Ca₄BiPO in I4mm, tetragonal was studied in r2SCAN, where its largest Pockels coefficient equals 1.64 pm/V, its largest n3r equals 34.8 pm/V and its largest n3r over the permittivity along the field equals 2.43 pm/V. Within r2SCAN, GdCo₂Ge₂ in I4/mmm, tetragonal (+1.5% shear strain between [001] and [100]) (remark: doubtful: the result may have an error that comes from the set-up or the analysis) is found to have a largest spin moment on one atom of 7.157 μB. Within r2SCAN, CaPtO3 in Cmcm (at 300 K) is found to have a median speed (heat carriers along the worst direction) of 2.2 km/s and a median lifetime (heat carriers along the worst direction) of 34 ps. zinc-blende gallium nitride (+3% biaxial strain in the (110) plane) was studied in LAK, where its volume equals 12 Å³/atom. Measurements on unstrained GaN (P63mc) find a volume of 11.52 Å³/atom (diffraction). Within SevenNet-l3i5 (machine-learned potential), V₁₁Mo in Immm, orthorhombic (+0.75% uniaxial strain along [010]) is found to have a volume of 14 Å³/atom. Within r2SCAN, VMnP in Pnma, orthorhombic is found to have a volume of 12 Å³/atom. Ce2CoGa9Ge2 in P4/nmm was studied in r2SCAN, where its energy of formation equals -0.4 eV/atom. Within r2SCAN-L, MgCdZn₂O₄ in Pmm2, orthorhombic (remark: doubtful) is found to have a hole mass (harmonic mean over directions) of 0.657 m_e. CaV₂O₄ in P2₁/c, monoclinic was studied in HSE06, where its sizes of the largest moments within atomic spheres (V) equals 1.51 μB. Measurements on it find an ordered moment of 1.3 μB (low-temperature monoclinic distorted CaFe2O4 type, single crystal, for V, 4.2 K, zero-field 51V NMR). Within r2SCAN, the Ba 3d core level of BaTiO3 in Amm2 (reference: barium, in space group 229) is found to have a binding energy from the valence band top of 777.27 eV, a binding energy shift of -3.23 eV, an initial state part of the shift of -4.99 eV and a screening part of the shift of 1.75 eV. YNb₂Ru₂ in I4/mmm, tetragonal was studied in r2SCAN, where its volume equals 20 Å³/atom. Within r2SCAN+rVV10, Ba₂AuP₂ in C2/m, monoclinic is found to have a shear modulus of 30.9 GPa, a Young's modulus of 78.5 GPa, a Poisson ratio of 0.27, a density of 6.49 g/cm³, a hydrostatic bulk modulus of 56.3 GPa and a universal anisotropy index of 0.32. Within LDA, GaB2NSb2 in P3m1 is found to have a density of states within about 0.2 eV of the Fermi level of 0.081 states/eV per atom. Within r2SCAN+U, a (1 1 1) slab of BaCaCrF₇ in P2/c, monoclinic (top layer 4 F, then 3 F) is found to have a moment within spheres of topmost atoms (Cr) of 2.33 μB. Within vdW-DF-cx, V₄W in R3̄m, rhombohedral is found to have a volume of 14 Å³/atom. Y₆GaTe₃Se₂ in C2/m, monoclinic was studied in r2SCAN+rVV10, where its elastic constant (C11) equals 122 GPa, its elastic constant (C12) equals 34.8 GPa, its elastic constant (C13) equals 50.5 GPa, its elastic constant (C22) equals 121 GPa, its elastic constant (C23) equals 50.4 GPa and its elastic constant (C33) equals 110 GPa. Within r2SCAN+U+rVV10, PbMnCl₆ in R3̄m, rhombohedral is found to have a hole mass (in the ab plane) of 1.6 m_e and a hole mass (along c) of 3.3 m_e. Within r2SCAN, TiNbSi₂Sb₂ in P4mm, tetragonal is found to have an elastic constant (C11) of 238 GPa, an elastic constant (C12) of 75.8 GPa, an elastic constant (C13) of 71.3 GPa, an elastic constant (C33) of 245 GPa, an elastic constant (C44) of 113 GPa and an elastic constant (C66) of 128 GPa. Hf₃Cr₂Ga₆ in Pmmn, orthorhombic was studied in r2SCAN, where its states at Fermi level with spin-orbit coupling equals 0.49 per eV per atom. Pd₂Sn in P6₃/mmc, hexagonal was studied in r2SCAN, where its field gradient Vzz (Sn) equals 12.7 ×10²¹ V/m² and its field gradient's asymmetry (Sn) equals 0.00. La₄AsP₂S in Imma, orthorhombic was studied in r2SCAN+rVV10, where its elastic constant (C11) equals 137 GPa, its elastic constant (C12) equals 70.8 GPa, its elastic constant (C13) equals 27.0 GPa, its elastic constant (C22) equals 138 GPa, its elastic constant (C23) equals 27.2 GPa and its elastic constant (C33) equals 185 GPa. Within r2SCAN+rVV10, I41/amd YSi2(101) on C2/c Bi2Ti4O11(100) (remark: this method failed a lab check: work of separation) is found to have a work of separation of 1.65 J/m². Within r2SCAN, a (1 0 0) slab of Cu₂MgSiSe₂S₂ in C2, monoclinic (top layer half a plane of Cu, then SeS) is found to have a surface energy of 0.4 J/m2. LaOAt in P4/nmm, tetragonal was studied in LAK (remark: doubtful: it includes the strain energy of another functional's geometry), where its energy of formation equals -3.1 eV/atom. Ca₆Se₃O₂ in C2/m, monoclinic (-1% biaxial strain in the (001) plane) was studied in PBEsol (remark: without LO-TO splitting), where its top optical phonon equals 308 cm-1. Within r2SCAN+rVV10, CoRuS₂ in P4̄m2, tetragonal is found to have an exfoliation energy of 27.6 meV/Å², an exfoliation energy of 94 meV/atom, a layer states at Fermi level of 0.32 per eV per atom, a layer work function of 4.41 eV and a layer thickness between outermost nuclei of 2.55 Å. Within MACE-MPA-0 (machine-learned potential), Lu₂ZnPtO₆ in C2/m, monoclinic is found to have a lowest optical phonon at the zone centre (negative if imaginary) of -89.18 cm⁻¹. SrCaSeS in R3m, rhombohedral was studied in r2SCAN+rVV10, where its rms displacement along one axis at 298 K (Sr) equals 0.090 Å, its rms displacement along one axis at 298 K (Ca) equals 0.094 Å, its rms displacement along one axis at 298 K (Se) equals 0.090 Å and its rms displacement along one axis at 298 K (S) equals 0.091 Å. Within r2SCAN+rVV10 with HSE06 band edges, the beryllium self-interstitial in CdBeTe₂ in I4̄2d, tetragonal (remark: further charges may be stable) is found to have a transition level above valence band (+2/0) of 1.45 eV, a transition level below conduction band (+2/0) of 1.28 eV, a transition level above valence band (0/-1) of 2.17 eV, a transition level below conduction band (0/-1) of 0.56 eV, a transition level above valence band (-1/-2) of 2.47 eV and a transition level below conduction band (-1/-2) of 0.26 eV. Ta₅FeRu₄ in P4/mmm, tetragonal was studied in r2SCAN (remark: metallic, and in good metals electrons carry most of the heat), where its bulk over shear modulus equals 2.77, its longitudinal sound speed equals 5.04 km/s, its transverse sound speed equals 2.49 km/s, its mean sound speed equals 2.79 km/s, its Debye temperature equals 333 K and its minimum lattice thermal conductivity equals 0.89 W/(m K). A vacant cadmium site in ordered Mg₀.₅Cd₀.₅Te in P4̄m2, tetragonal was studied in r2SCAN+rVV10 with HSE06 band edges (remark: further charges may be stable), where its transition level above valence band (-1/-2) equals 1.14 eV and its transition level below conduction band (-1/-2) equals 1.23 eV. Ti₄Ni₃ in P6/mmm, hexagonal was studied in PET-OMat-S (machine-learned potential), where its lowest optical phonon at the zone centre (negative if imaginary) equals 142.0 cm⁻¹.